formula & symmetry & system & theory & remark & result & lab value \\
\hline
Ga$_2$Mo$_2$C & P6$_3$/mmc, No. 194 & - & r²SCAN & - & N(E$_F$) 0.35 per eV per atom & - \\
MoFeCa$_2$O$_6$ & P2$_1$/c, No. 14 & - & r²SCAN+U & - & modulus of rigidity (G) 65 GPa; tensile modulus 170 GPa & - \\
SnIn$_3$Pt$_2$Ba$_2$ & Cm, No. 8 & - & r²SCAN & - & formation energy per atom -0.79 eV per atom & - \\
germanium monoxide (GeO) & P2$_1$2$_1$2$_1$, No. 19 & - & r²SCAN & - & stiffness matrix element C$_{44}$ 30.7 GPa; stiffness matrix element C$_{55}$ 8.2 GPa; stiffness matrix element C$_{66}$ 24.8 GPa & - \\
Cr$_3$O$_8$ & Pnnm, No. 58 & - & r²SCAN+U shifted to the HSE06 gap & - & real part of the refractive index for E ∥ a at 589 nm 3.02; b-axis refractive index at 589 nm 2.74; c-axis refractive index at 589 nm 4.30 & - \\
Pd$_2$CoSe$_2$ & Ibam, No. 72 & - & r²SCAN & - & highest spin moment in any atom-centred sphere 1.02 μ_B & - \\
InCdRbCl$_6$ (11-20) & P312, No. 149 & 6.7-Å-thick slab & HISS & - & conduction band minimum below the vacuum level 3.56 eV & - \\
HgCaGe & P6$_3$mc, No. 186 & - & vdW-DF-C09 & - & calculated E$_g$ 0.00 eV & - \\
SrTiPt & P4/nmm & - & r²SCAN & - & mean net atomic charge of Sr from Bader analysis 1.28 e; mean net atomic charge of Ti from Bader analysis 1.33 e; mean net atomic charge of Pt from Bader analysis -2.61 e & - \\
ZnErCsSe$_3$ & Cmcm, No. 63 & - & LAK & - & formation energy per atom -1.61 eV per atom & - \\
C$_{22}$H$_{30}$N$_4$O$_6$ & P-1, No. 2 & - & r²SCAN+rVV10 shifted to the HSE06 gap & - & 589 nm refractive index for polarization 46° off the c-axis 1.55; principal refractive index at 589 nm approximately along b* 1.85; refractive index for 589 nm light polarised at an angle of 32° to the a-axis 2.61 & - \\
ZrIrBi & F-43m & - & r²SCAN & - & formation energy per atom -0.79 eV per atom & - \\
AlIn$_7$P$_8$ & F-43m, No. 216 & - & r²SCAN & - & one-dimensional √⟨u²⟩ for Al at 0 K 5.3 pm; one-dimensional √⟨u²⟩ for Al at 300 K 9.1 pm; one-dimensional √⟨u²⟩ for P at 0 K 4.9 pm; one-dimensional √⟨u²⟩ for P at 300 K 9.1 pm; one-dimensional √⟨u²⟩ for In at 0 K 4.0 pm; one-dimensional √⟨u²⟩ for In at 300 K 9.8 pm & - \\
Rh$_6$CaSiSb$_3$ & P-6m2, No. 187 & - & r²SCAN & - & Fermi-level DOS including spin-orbit effects 0.38 per eV per atom & - \\
NbRuBa$_2$O$_6$ & Fm-3m, No. 225 & - & r²SCAN & - & small-sphere absorption in water over the 400–700 nm range 9.2 μm²/μm³; small-sphere absorption in water over the 700–1350 nm range 0.67 μm²/μm³ & - \\
Al$_2$GaScO$_6$ & C2/c, No. 15 & temperature: 300 K & r²SCAN & - & κ$_{lat}$ 9.0 W/(m·K); k$_L$ (no isotope scattering) 9.0 W/(m·K); lattice thermal conductivity at a crystallite size of 100 nm 5.3 W/(m·K); lattice thermal diffusivity α$_L$ 3.3 mm²/s; isochoric heat capacity Cv 2.71 MJ/(m³ K); heat-capacity-weighted mean anharmonic linewidth relative to frequency (%) 1.6 & - \\
GaIn$_{15}$Pb$_8$O$_{40}$ (021) & Cm, No. 8 & - & r²SCAN & - & surface energy per unit area 0.75 J m-2 & - \\
Mg2AuSn & P4/mmm & Ag substituting for Au, 1 in 8 & r²SCAN+rVV10 & - & average DOS within approximately ±0.4 eV of the Fermi level 0.309 states/eV per atom & - \\
ZrP$_2$Se$_6$ & R3, No. 146 & - & r²SCAN & signs depend on the cell's orientation & second harmonic generation (SHG) coefficient d$_{22}$ 5.71 pm/V; second harmonic generation (SHG) coefficient d$_{33}$ 1.60 pm/V; second harmonic generation (SHG) coefficient d$_{11}$ 1.53 pm/V; second harmonic generation (SHG) coefficient d$_{31}$ -1.38 pm/V & - \\
cubic La$_2$Hf$_2$O$_7$(110) grown on cubic ZnS(110) & - & - & r²SCAN+rVV10 & - & interfacial work of separation 0.781 J m-2; shortest film–substrate distance 1.97 Å; interfacial dipole shift -1.49 eV & - \\
Cd$_8$Te$_7$Se & F-43m, No. 216 & electron transport & r²SCAN + SOC & - & maximum PF/τ at 300 K 1.2 ×10¹⁰ W/(m K² s); maximum PF/τ at 600 K 3.2 ×10¹⁰ W/(m K² s); maximum PF/τ at 900 K 5.8 ×10¹⁰ W/(m K² s) & - \\
In5Ga2As2Sb5 & R3m & - & r²SCAN & - & atomic volume 31.5 Å^3/atom & - \\
MoTa$_3$Zr$_2$ & R-3m, No. 166 & - & r²SCAN & - & ε$_1$ at 633 nm 4.2; imaginary part of the dielectric constant at a wavelength of 633 nm 29 & - \\
indium antimonide-I & - & Pd dopant on an In site ($\mathrm{Pd_{In}}$), site fraction 1/16 & LDA & doubtful & cell spin magnetic moment 0.004 μ_B; maximum site-projected spin moment 0.000 μ_B & - \\
Be$_2$Co$_4$NaAs$_2$ & P4/mmm, No. 123 & - & r²SCAN & the magnetic order is undecided & maximum local magnetic moment 0.68 μ_B; saturation magnetisation μ_0M_s 0.00 T; absolute DOS spin polarization at E$_F$ 0.00 %; ferromagnetic stabilization energy relative to the lowest competing magnetic order -3 meV per magnetic atom & - \\
GaPt$_2$Ca$_2$ & C2/m, No. 12 & - & WC & - & average DOS within approximately ±0.4 eV of the Fermi level 0.429 states/eV per atom & - \\
SnIn$_2$PbCl$_6$ & R3, No. 146 & - & r²SCAN shifted to the HSE06 gap + SOC & - & refractive index in the long-wavelength limit 2.21; high-frequency dielectric constant ε$_∞$ 4.88; refractive index n (λ = 589 nm) 2.35; zero-frequency electronic birefringence Δn(0) 0.110; optical birefringence at 589 nm 0.180; Abbe's number 10 & - \\
hexagonal LaBr3 & P63/m & - & vdW-DF-cx & - & formation energy per atom -2.06 eV per atom & formation enthalpy = -904.3 kJ/mol (298.15 K, quoted from Cordfunke and Konings' critical assessment) \\
ScSbO$_3$ & R3m, No. 160 & - & HSE06 & - & calculated smallest direct gap 4.75 eV; calculated E$_g$ (with SOC) 4.66 eV; calculated SOC-corrected minimum direct gap 4.73 eV & - \\
Nb$_5$TaTe$_{12}$ & C2/m, No. 12 & - & r²SCAN+rVV10 & - & plasma frequency ω$_p$ 3.24 eV; Fermi velocity v$_F$ (rms) 4.49 ×10⁵ m/s; ρ$_0$ × λ 22.0 ×10⁻¹⁶ Ω m²; minimum plasma frequency 0.79 eV; maximum Drude plasma frequency 3.95 eV; best-axis ρλ 15.1 ×10⁻¹⁶ Ω m² & - \\
Na$_2$Zn(SeO$_4$)$_2$·2H$_2$O & P-1, No. 2 & - & r²SCAN & - & mean net atomic charge of Na from Bader analysis 0.90 e; mean net atomic charge of Zn from Bader analysis 1.45 e; mean net atomic charge of H from Bader analysis 0.65 e; mean net atomic charge of Se from Bader analysis 2.96 e; mean net atomic charge of O from Bader analysis -1.18 e & - \\
TiRb$_2$Br$_4$I$_2$ & C2/m, No. 12 & - & PBEsol & - & unit-cell parameter a 13.23 Å; unit-cell parameter b 7.501 Å; lattice parameter c 7.551 Å; theoretical density 4.263 g/cm^3; average nearest-neighbor distance 2.805 Å; conventional-cell β 124.5 ° & - \\